Computed values

Crystal  Space group  Case  Functional  Result  experiment
Sr₂AgLiO₄  P4/mmm  -  HSE06  theoretical minimum direct band gap 2.32 eV  -
HfZnLu₂O₆  Ibca  -  r2SCANh  theoretical minimum direct band gap 4.67 eV; theoretical band gap in the presence of spin-orbit coupling 4.58 eV; calculated density 8.91 g/cc; energy above the convex hull of competing phases 92 meV atom⁻¹  -
PdCa₂  I4/mmm  -  r2SCAN  cell volume per atom 28.4 A^3/atom  -
zinc-blende GaAs  F4̄3m  -2.4% uniaxial strain along [110]  PET-OMAD-S (machine-learned potential)  cell volume per atom 22.4 A^3/atom  unstrained GaAs (F-43m): volume = 22.59 Å³/atom (diffraction)